1. Mo3RhB3 (Cmcm), neutral Mo vacancy, site 8f at 0 0.29 0.11, Mo-rich: r²SCAN unrelaxed E_form 2.94 eV, Δμ_tot 0.0 μB
2. lithium manganese oxide (LiMn₂O₄) (C2/m), (110) face, terminated by half a layer of Mn over Li: r²SCAN+U m_loc of the uppermost Mn sites 3.87 μB
3. Y2MnNi4Ge3 (P-4m2): r²SCAN + SOC anisotropy constant K 0.051 MJ/m³, magnetocrystalline anisotropy (MCA) 0.050 meV per magnetic atom
4. antipolar orthorhombic O₂Zr, temp. 300 K: r²SCAN cutoff frequency for 50% of the phonon heat transport 85 cm^-1, cutoff frequency for 90% of the phonon heat transport 224 cm^-1
5. hafnium tantalum titanium nitride (HfTa₂TiN₂) (Pm): optB88-vdW V/N 13.5 A^3/atom
6. barium indium aluminum oxide (Ba₂InAlO₅) (P6₃/mmc): r²SCAN V/N 16.3 A^3/atom [expt.: volume 15.78 Å³/atom (diffraction)]
7. Pd₂Si/SiGe(110) interface: r²SCAN interface energy 1.00 J m⁻²
8. sodium yttrium telluride (NaYTe₂) (R3̄m): r²SCAN+rVV10 ab-plane effective electron mass 0.42 m_0, electron effective mass along c 0.64 m_0
9. calcium rhodium platinum arsenide (Ca₂RhPt₃As₄) (P4̄m2): r²SCAN color coordinate L* 75, CIELAB a* 2, color parameter b* 14, chroma C* 14
10. potassium lithium chromium oxide (K₃LiCr₂O₈) (P3̄m1): r²SCAN + SOC valence-band spin splitting Δv 0.00 meV, coefficient α of the SOC-induced valence-band spin splitting 0.00 eV Å, magnitude of the conduction-band spin splitting 0.00 meV, conduction-band spin-splitting coefficient α 0.00 eV Å
11. BiCrS2 (P21/m): r²SCAN+rVV10 zz component of the Bi electric-field-gradient tensor in its principal axis system 70.1 ×10²¹ V/m², Bi-site field-gradient asymmetry parameter 0.04, Bi quadrupolar coupling magnitude 715 MHz, highest Bi NQR frequency 119 MHz, zz component of the Cr electric-field-gradient tensor in its principal axis system 0.67 ×10²¹ V/m², Cr-site field-gradient asymmetry parameter 0.26
12. MgMn3TiO8 (Cm): r²SCAN+U K/G 2.20, longitudinal sound velocity vL 7.14 km/s, shear-wave speed cs 3.80 km/s, Debye velocity 4.24 km/s, θD 563 K, lower limit of lattice thermal conductivity 1.6 W/m-K
13. Ti₃SiC₂/Si(111) interface: r²SCAN with HSE06 band edges (remark: this method failed its lab check) Schottky barrier height for electrons 0.49 eV, Schottky barrier height for holes 0.63 eV
14. CuMg14AlO16 (Pmmm): r²SCAN Al quadrupolar coupling magnitude 15.5 MHz, highest Al NQR frequency 4.41 MHz
15. R3m GeTe(11-20) on R-3m RbErO2(10-14): r²SCAN+rVV10 with HSE06 band edges (remark: 4f levels left out) valence band offset Ev(GeTe) − Ev(RbErO₂) 2.26 eV, conduction band offset Ec(GeTe) − Ec(RbErO₂) -2.13 eV
16. amorphous 30.1La₂O₃·60.1SiO₂·9.8Y₂O₃: HSE (remark: a learned potential made the glass) theoretical band gap Eg including band-tail states 5.659 eV
17. La3AgAl3Ge2 (P-62m): r²SCAN electron occupation of the 3p subshell per aluminum atom 2.1, aluminum 3p band centre (filled states only, Fermi level at zero) -2.78 eV, electron occupation of the 4s subshell per germanium atom 1.3, germanium 4s band centre (filled states only, Fermi level at zero) -8.38 eV, electron occupation of the 4p subshell per germanium atom 2.8, germanium 4p band centre (filled states only, Fermi level at zero) -2.31 eV
18. lithium scandium vanadium oxide (LiScVO₄) (Imma): r²SCAN+U energy above the convex hull 68 meV/atom, D_calc 3.59 g/cm^3
19. MgAl2SiP4 (I-4): r²SCAN+rVV10 net spin moment 0.00 Bohr magnetons per atom
20. zirconium copper silicide (ZrCuSi₂) (P4/nmm): r²SCAN+SOC mean density of states in a window of roughly ±0.2 eV centred on EF 0.390 states/eV per atom
21. Eu₀.₂₅Bi₀.₇₅VO₄ (I4₁/amd), statistically disordered mixed crystal: r²SCAN average Bi–O bond length 2.44 Å, average Eu–O bond length 2.42 Å
22. CoNi₂Ag intermetallic (R3̄m): r²SCAN lowest Γ-point phonon frequency excluding acoustic modes (imaginary reported as negative) 64.81 cm^-1
23. AgC2N2H4S (P-1): r²SCAN+rVV10 and r²SCAN position of the strongest infrared absorption band 2128 cm^-1, highest infrared intensity among the vibrational modes 1108 km/mol, IR intensity summed over all modes 2422 km/mol, max. polar LO freq. 3481 cm^-1
24. Y₄Mg₅Sn₆ intermetallic (Cmc2₁): r²SCAN avg. Bader charge (Y) 1.61 e, avg. Bader charge (Mg) 1.49 e, avg. Bader charge (Sn) -2.31 e